Calculated properties

strontium palladium gallium nitride Sr2PdGaN (P2_1/m, No. 11) | r2SCAN | electronic density of states at the Fermi level N(E_F) 0.30 per eV per atom
barium palladium silicide Ba2Pd12Si7 (P-6, No. 174) | r2SCAN | σ_abs/V for a small spherical nanoparticle in water at λ = 400–700 nm 20 μm²/μm³ | σ_abs/V for a small spherical nanoparticle in water at λ = 700–1350 nm 4.9 μm²/μm³
strontium ruthenium oxide Sr16Ru15O48 (P-1, No. 2) | r2SCAN | nearest-neighbour bond length d(Ru–O) 1.83 angstrom | nearest-neighbour bond length d(Sr–O) 2.47 angstrom
Rb2TlTb3S6 (C2/m), at 1 GPa | r2SCAN | highest spin moment of any atom 5.809 μB
barium nickel oxide BaNi4O8 (R-3m, No. 166) | r2SCAN+U | (s11 + s12) at T = 0 K 3.50 1/TPa | elastic compliance S13 at 0 K -0.88 1/TPa | elastic compliance S33 at 0 K 7.41 1/TPa
nickel iridium selenide Ni2IrSe4 (Imma, No. 74) | r2SCAN | spin-wave bandwidth 353 meV
Zr-Rh-Pt-Zn compound ZrRhPtZn (I-4m2, No. 119) | r2SCAN | 4d orbital population per Zr atom (occupied states) 3.1 | band center ε_4d − E_F of occupied Zr states -3.16 eV | 4d orbital population per Rh atom (occupied states) 8.5 | band center ε_4d − E_F of occupied Rh states -2.63 eV | 5d orbital population per Pt atom (occupied states) 9.0 | band center ε_5d − E_F of occupied Pt states -3.96 eV
Ni-Cu-Zn compound NiCu3Zn4 (P4/mmm, No. 123) | r2SCAN | absorptive part of the interband relative permittivity at 3 eV 11 | absorptive part of the interband relative permittivity at 5 eV 6.2
cesium platinum uranium telluride CsPtUTe3 (Cmcm, No. 63) | r2SCAN+rVV10 | net magnetic moment μ 0.00 μB/atom
Mg-Ag-In compound MgAg2In (Fm-3m, No. 225) | r2SCAN | E_form -0.16 eV/atom
cobalt palladium telluride CoPd5Te (P4/mmm, No. 123) | r2SCAN | 5p orbital population per Te atom (occupied states) 4.0 | band center ε_5p − E_F of occupied Te states -4.96 eV
barium silver scandium sulfide BaAgScS3 (Pnma, No. 62), Sc(Ba) | r2SCAN with HSE06 band edges (remark: further charges may be stable) | ZPL energy for hole capture by the 0 charge state 1.62 eV | lattice relaxation energy for hole capture by the 0 charge state 0.30 eV | ⟨ħω⟩ (h⁺ capture, initial q = 0) 33 meV | lower-bound Huang-Rhys factor for capture of a hole by the defect with charge 0 9.1 | classical activation energy for non-radiative capture of a hole by the defect with charge 0 1.45 eV | emission peak energy for radiative hole capture in charge state 0 1.32 eV
barium lanthanum tantalum oxide Ba2LaTaO6 (C2/m, No. 12), (111) slab, outermost layer O, subsurface O and O | r2SCAN | E − E_VBM of occupied surface states 0.17 eV | mean in-plane tensile surface stress 0.2 N/m
bismuth tungsten oxide Bi14WO24 (P1, No. 1) | r2SCAN | high-frequency dielectric constant 5.13 | vibrational part of the static dielectric constant 20.2 | refr. index 2.26 | birefringence magnitude 0.022 | normal-incidence reflectivity from ε_∞ 0.150 | electronic polarizability 92.2 Å³ per formula unit
CuMnCl3 (C2/m), (001) surface | r2SCAN+U+rVV10 | VBM depth below vacuum 5.87 eV
kurgantaite SrCaB5O9Cl·H2O, valence-band holes | HSE06+SOC | thermopower at 900 K for a doping level of 1e+18 cm⁻³ 789 μV/K | thermopower at 900 K for a doping level of 1e+19 cm⁻³ 590 μV/K | thermopower at 900 K for a doping level of 1e+20 cm⁻³ 392 μV/K | thermopower at 900 K for a doping level of 1e+21 cm⁻³ 192 μV/K
silver cadmium aluminum oxide AgCd2AlO4 (I-42m, No. 121), electron transport | HSE06+SOC | thermopower at 900 K for a doping level of 1e+18 cm⁻³ -475 μV/K | thermopower at 900 K for a doping level of 1e+19 cm⁻³ -281 μV/K | thermopower at 900 K for a doping level of 1e+20 cm⁻³ -114 μV/K
Zn0.5Ge0.25W0.2Al0.05O1.68 glass | r2SCAN+rVV10 (remark: a learned potential made the glass) | high-frequency dielectric constant 3.44 | ε_s 10.9
Se0.84Si0.16 glass | r2SCAN+D3 (remark: a learned potential made the glass) | formation energy per atom -0.147 eV/atom
lutetium bismuth oxide LuBiO4 (P2/c, No. 13) | SevenNet-l3i5 (machine-learned potential) (remark: doubtful) | minimum optical phonon frequency ω_min at the Γ point (imaginary modes negative) 54.97 cm-1
La6Ge2SbTe3 (C2/m, No. 12) | r2SCAN+rVV10 | La-5d N(E_F) per eV per La atom 0.35 | La-4f N(E_F) per eV per La atom 0.041 | Ge-4s N(E_F) per eV per Ge atom 0.001 | Ge-4p N(E_F) per eV per Ge atom 0.085 | Sb-5s N(E_F) per eV per Sb atom 0.001 | Sb-5p N(E_F) per eV per Sb atom 0.057
calcium magnesium arsenide Ca2Mg2As3 (C2/m, No. 12), (100) slab, outermost layer Ca, subsurface As | r2SCAN | specific surface energy 0.69 J/m²
yttrium platinum oxide Y3PtO (Cmcm, No. 63) | r2SCAN | absorptive part of the interband relative permittivity at 0.5 eV 47 | absorptive part of the interband relative permittivity at 0.75 eV 28 | absorptive part of the interband relative permittivity at 1 eV 22 | absorptive part of the interband relative permittivity at 1.25 eV 23 | absorptive part of the interband relative permittivity at 1.5 eV 19 | absorptive part of the interband relative permittivity at 2 eV 12
La3OS3 (Pnma, No. 62) | r2SCAN | V_zz at the O nucleus 1.50 ×10²¹ V/m² | O quadrupolar asymmetry parameter η_Q 0.65 | magnitude of e²qQ/h at the O site 0.931 MHz | max. NQR freq. (O) 0.261 MHz
Co-Rh-Zn compound CoRh2Zn (Fm-3m, No. 225) | r2SCAN | mean Bader effective charge Q_B of Co 0.51 e | mean Bader effective charge Q_B of Rh -0.46 e | mean Bader effective charge Q_B of Zn 0.41 e
Y6Ge2TeSe3 (C2/m) | r2SCAN+rVV10 | band center ε_5s − E_F of occupied Te states -12.73 eV | 5p orbital population per Te atom (occupied states) 4.5 | band center ε_5p − E_F of occupied Te states -4.33 eV | 4p orbital population per Se atom (occupied states) 4.7 | band center ε_4p − E_F of occupied Se states -4.71 eV
Li2SeO4·H2O (P2_1, No. 4) | r2SCAN | atomic volume 11.2 Å³ per atom [experiment: volume 11.30 Å³/atom (293 K, diffraction)]
Ir2ZrAl (P4/mmm) | r2SCAN | intraband plasma frequency 6.25 eV | Fermi-surface rms average of v_F 7.74 ×10⁵ m/s | ρ_0 × λ 10.6 ×10⁻¹⁶ Ω m² | minimum unscreened plasma frequency 5.98 eV | ω_p,max 6.77 eV | ρλ product along the best axis 8.92 ×10⁻¹⁶ Ω m²
I4/m Nb5Te4(100) on C2/c LuNbO4(010) | r2SCAN+rVV10 | shortest film–substrate distance 2.68 angstrom | interfacial dipole energy -0.21 eV
rock-salt PbTe | r2SCANh | characteristic Debye temperature Θ 186 K [experiment: Debye temperature 125 K (cubic, single crystal)]
In2Si2O7 (C2/m, No. 12), -0.8% axial strain in the [001] direction | PBEsol | atomic volume 12.0 Å³ per atom [experiment: unstrained In2Si2O7 (C2/m): volume 11.89 Å³/atom (300 K, diffraction)]
gallium nitride GaN, In(Ga)-Vac(N) complex | HSE06 (remark: at or just beyond a band edge in HSE06) | transition level ε(0/-) measured from the VBM 3.26 eV | transition level ε(0/-) measured down from the CBM -0.06 eV